{"compound": "barium bismuth tantalum oxide (Ba₂BiTaO₆)", "space_group": "R3̄", "system": "at a pressure of 6 GPa", "method": "HSE06 hybrid DFT", "calculated smallest direct gap [eV]": 3.501, "median energy of the optical transitions [eV]": 8.903, "experimental value": "Ba2BiTaO6 (R-3): band gap 3.2 eV (film, 40 nm, optical absorption)"}